Calculated properties

crystal; space group; system; observed; method; volume [Å³/atom]
magnesium tin selenide (Mg2SnSe4); I-42m, tetragonal; -; -; SG4; 28.1
lanthanum rhodium gallium arsenide (LaRh2GaAs); P4/nmm, tetragonal; -; -; r2SCAN; 18.5
B1 MgSe; -; -; -; r²SCAN+D3(BJ); 20.1
europium copper arsenide (EuCu4As2); R-3m, rhombohedral; -; volume 16.71 Å³/atom (diffraction); r2SCAN; 16.2
aluminum indium arsenide (Al3InAs4); P-43m, cubic; 3 GPa; -; GFN1-xTB (tight binding); 21.7
Mn2NiSi; F-43m; -; -; r2SCAN; 12.0
potassium indium oxide (KInO2); P6_3/mmc, hexagonal; -; -; SevenNet-l3i5 (machine-learned potential); 15.1
lead actinium iodide (PbAc2I2); R-3m, rhombohedral; -; -; r²SCAN+rVV10; 44.3